When Hg2I2 (D3_1 type, I4/mmm, 8 atoms per cell) is measured, the unit cell volume is 283.1 Å³.

Researchers measured NaRuF6 (R-3, hexagonal axes, 24 atoms per cell, powder XRD) and found that its unit cell volume is 360.7 Å³.

When CuBiTeO (P4/nmm, Z = 2, 293 K, neutron powder diffraction) is measured, the unit cell volume is 155.4 Å³.

When NiAl (Pm-3m, 2 atoms per cell, 298 K) is measured, the unit cell volume is 24.06 Å³.

When B (tetragonal, 50 atoms per cell, P42/nnm, 50 atoms per cell, 298 K) is measured, the unit cell volume is 391.1 Å³.

Researchers measured Mg2Pr (Cu2Mg type, Fd-3m, 24 atoms per cell) and found that its unit cell volume is 657.5 Å³.

Researchers measured MnH6O3F3 (P21/c, Z = 4, 293 K, diffraction) and found that its unit cell volume is 511.3 Å³.

Researchers measured Na6U2Mo4O21 (P-1, Z = 1, diffraction) and found that its unit cell volume is 472.8 Å³.

When KBaPS4 (Pnma, 28 atoms per cell, diffraction) is measured, the unit cell volume is 785.5 Å³.

Researchers measured MnAl (τ, tetragonally distorted CsCl type, P4/mmm, 2 atoms per cell) and found that its unit cell volume is 27.16 Å³.

When Cu3SbS4 (famatinite, I-42m, 16 atoms per cell, 299 K, X-ray diffraction) is measured, the unit cell volume is 312.2 Å³.

When K2Ni12As7 (P-6, Z = 1, diffraction) is measured, the unit cell volume is 288.2 Å³.

Researchers measured Ba2CoUO6 (Fm-3m, Z = 4, experimental value quoted from Galasso) and found that its unit cell volume is 587.2 Å³.

When VTeO4 (P21/c, Z = 4, diffraction) is measured, the unit cell volume is 321.9 Å³.

When C9H14Cl6N2O4 (P21, Z = 2, 293 K, diffraction) is measured, the unit cell volume is 867.6 Å³.

When NaIO4 (scheelite type, I41/a, 24 atoms per cell, single crystal, X-ray diffraction) is measured, the unit cell volume is 340.3 Å³.

When CuPC2O9 (Pbca, 104 atoms per cell, diffraction) is measured, the unit cell volume is 1631 Å³.

When C3H4N5 (P21/c, Z = 4, 100 K, diffraction) is measured, the unit cell volume is 476.3 Å³.

Researchers measured MnFe2Sb2(PO4)6 (R-3, hexagonal axes, Z = 3, 295 K, powder X-ray diffraction) and found that its unit cell volume is 1312 Å³.

When AuGa2 (fluorite type, Fm-3m, 12 atoms per cell) is measured, the unit cell volume is 224.2 Å³.

When TmPd2Sn (Fm-3m, 16 atoms per cell, powder X-ray diffraction) is measured, the unit cell volume is 296.5 Å³.

Researchers measured Sn (β, I41/amd, 4 atoms per cell) and found that its unit cell volume is 108.2 Å³.

When LaO (rock salt, Fm-3m, Z = 4, phase prepared at high pressure) is measured, the unit cell volume is 136.1 Å³.

When ZnCr2O4 (Fd-3m, 56 atoms per cell, X-ray powder diffraction) is measured, the unit cell volume is 575.8 Å³.